DFT results

HSE06 run on titanium indium oxide Ti₆In₂O in P-3m1, No. 164 finished: lowest optical phonon frequency at Γ (imaginary shown as negative) = 113.4 cm-1
r2SCAN+D3 run on amorphous Ge23Se77 (remark: a learned potential made the glass) finished: formation energy per atom (ΔE_f) = -0.117 eV atom⁻¹
r2SCAN+U and HSE06 run on cesium hexafluoromanganate(IV) in Fm-3m, No. 225 finished: highest polar LO phonon frequency = 660 cm-1
BEEF-vdW run on CrCl3 in C2/m finished: ΔH_f = -1.31 eV atom⁻¹; vs measured: formation enthalpy = -1.478 eV/atom (monoclinic, 298 K)
r2SCAN run on titanium cadmium carbide Ti₇Cd₃C₄ in R-3m, No. 166 finished: calculated bandgap energy = 0.00 eV
PBE0 run on hexagonal lanthana in P-3m1, No. 164, Hᵢ–Va_O pair (remark: the atom fills the vacancy) finished: charge-state transition level (+1/+3) referenced to the VBM = 2.70 eV, charge-state transition level (-2/+1) referenced to the VBM = 5.21 eV
r2SCAN+U run on Na2NpMoO6 in P21/c finished: calculated min. direct gap = 0.53 eV, bandgap calculated with spin–orbit coupling (SOC) = 0.16 eV
r2SCAN run on intermetallic Ba₂Au₆ZnBi in C2/m, No. 12 finished: V_zz(Ba) = -2.61 ×10²¹ V/m², (V_xx − V_yy)/V_zz at the Ba site = 0.66, magnitude of C_Q(Ba) = 14.9 MHz, maximum barium nuclear quadrupole resonance (NQR) frequency = 7.96 MHz, V_zz(Zn) = -6.90 ×10²¹ V/m², (V_xx − V_yy)/V_zz at the Zn site = 0.76
r2SCAN run on intermetallic MgAl₂ in P6₃/mmc, No. 194 finished: unscreened Drude ħω_p = 6.88 eV, lowest bulk plasmon energy = 14.19 eV, quasi-static Q_LSPR (−ε_1/ε_2) at 633 nm = 1.5, solar-weighted absorptance of an optically thick sample = 14 %, daylight transmission at 10 nm thickness = 12 %, spectral width of the indefinite-permittivity range = 0.00 eV
r2SCAN run on yttrium nickel iridium germanide Y₂Ni₃IrGe₄ in P-4m2, No. 115 finished: (V_xx − V_yy)/V_zz at the Y site = 1
r2SCAN+U run on Gd3MoO7 in P212121 finished: mean on-site interatomic force constant (IFC) for Gd = 206 N/m, mean on-site interatomic force constant (IFC) for Mo = 523 N/m, mean on-site interatomic force constant (IFC) for O = 181 N/m
r2SCAN run on barium lanthanum protactinium oxide Ba₂LaPaO₆ in P2₁/c, No. 14, 300 K finished: cubic-to-harmonic force ratio in percent at classical thermal displacements = 16, percentage contribution of four-phonon processes to the scattering of heat-carrying phonons = 13, off-diagonal contribution to lattice thermal conductivity in percent = 21
r2SCAN run on intermetallic Nb₅Mo₄Zn in P4/mmm, No. 123 finished: compression modulus = 208 GPa
r2SCAN run on Mo₃Ti₃Ge₂Si in P-62m, No. 189 finished: ω_p = 3.1 eV, v_F,rms = 0.26 ×10⁶ m/s, N(E_F) for both spins = 0.84 per eV per atom, electron–phonon mass-enhancement parameter λ = 1.10, electron–phonon transport coupling constant λ_tr = 1.04, energy below which phonons contribute 50% of the transport coupling constant λ_tr = 20 meV
r2SCAN run on intermetallic Ca₂In in Pnma, No. 62 finished: real part ε_1 of the complex permittivity for 633 nm light = -5.3, imaginary part of the dielectric constant at a wavelength of 633 nm = 15
TPSS run on lead(II) sulfide in F-43m, No. 216 finished: mean atomic volume = 36.7 A^3/atom; vs measured: PbS (Fm-3m): volume = 26.06 Å³/atom (250 K, diffraction)
strained cells' stresses (r2SCAN) run on K2CdSn in Cmcm, temperature: 600, bands: hse06, carriers: electrons, doping: 19 finished: longitudinal modulus M passed to AMSET = 27 GPa
HSE06 run on tin vanadium bromide SnV₃Br₈ in R-3m, No. 166 finished: maximum absolute local magnetic moment on V (atomic-sphere integration) = 2.62 Bohr magnetons
r2SCAN run on EuMg2H6 in P4/mmm finished: compression modulus = 45 GPa
HSE06 run on Ag5AuZn4 in C2 finished: calculated bandgap energy = 0.00 eV
r2SCAN+rVV10 run on sodium thallium bismuth iodide Na₂TlBiI₆ in R3, No. 146 finished: E_hull = 36 meV atom⁻¹, E_coh per atom = 2.49 eV atom⁻¹, density = 4.98 g/cm³, formation energy with SOC = -0.851 eV atom⁻¹
r2SCAN run on indium iridium selenide InIrSe₃ in C2/m, No. 12 finished: DOS effective mass m_d* of the conduction band = 0.49 mₑ, CB effective density of states at 300 K = 8.6e+18 cm⁻³, energy difference between the first and second conduction bands = 0.83 eV, hole eff. mass = 1.5 mₑ, m_dh* = 1.7 mₑ, effective density of states in the valence band at 300 K = 5.6e+19 cm⁻³
r2SCAN run on ordered Hf₀.₅Zr₀.₅O₂ in P-1, No. 2 finished: E_hull = 0.0 meV atom⁻¹, E_coh per atom = 7.67 eV atom⁻¹, density = 7.92 g/cm³, formation energy with SOC = -3.769 eV atom⁻¹
r2SCAN run on calcium magnesium tungsten nitride CaMg₂WN₄ in Pmn2₁, No. 31 finished: shortest W–N distance = 1.86 Å, shortest Mg–N distance = 2.08 Å, shortest Ca–N distance = 2.33 Å
r2SCAN+SOC run on scandium zirconium sulfide ScZrS in P4/nmm, No. 129, neutral Sc_S, 24-atom supercell finished: density of states within about 0.4 eV of the Fermi energy = 0.757 states/eV per atom
r2SCAN run on Ba2STe in P4/nmm finished: mean atomic volume = 42.8 A^3/atom
r2SCAN+rVV10 run on MnSn4Se5 in I4 finished: largest spin magnetic moment in an atom-centered sphere = 4.39 Bohr magnetons
r2SCAN run on RbZnH₂Se₂O₆Cl in P2/c, No. 13 finished: shortest H–O distance = 1.00 Å, shortest Se–O distance = 1.68 Å, shortest Zn–O distance = 2.02 Å, shortest Zn–Cl distance = 2.30 Å, shortest Rb–O distance = 2.97 Å
r2SCAN run on intermetallic Rh₄IrZn₅ in P4/mmm, No. 123 finished: spectral width of the indefinite-permittivity range = 0.00 eV, mean imaginary dielectric constant ε₂ due to interband transitions at wavelengths of 800 to 2500 nm = 13
r2SCAN+rVV10 run on ordered CdS₀.₇₅Te₀.₂₅ in Cm, No. 8 finished: mean atomic volume = 27.2 A^3/atom
r2SCAN+rVV10 run on beta-ReCl4 in P2/c, at 300 K finished: wavenumber below which modes carry 50% of the heat in a polycrystal with 100 nm grains = 34 cm-1, wavenumber below which modes carry 90% of the heat in a polycrystal with 100 nm grains = 92 cm-1
r2SCAN+rVV10 run on SbNOF6 in P1 finished: ΔH_f = -1.92 eV atom⁻¹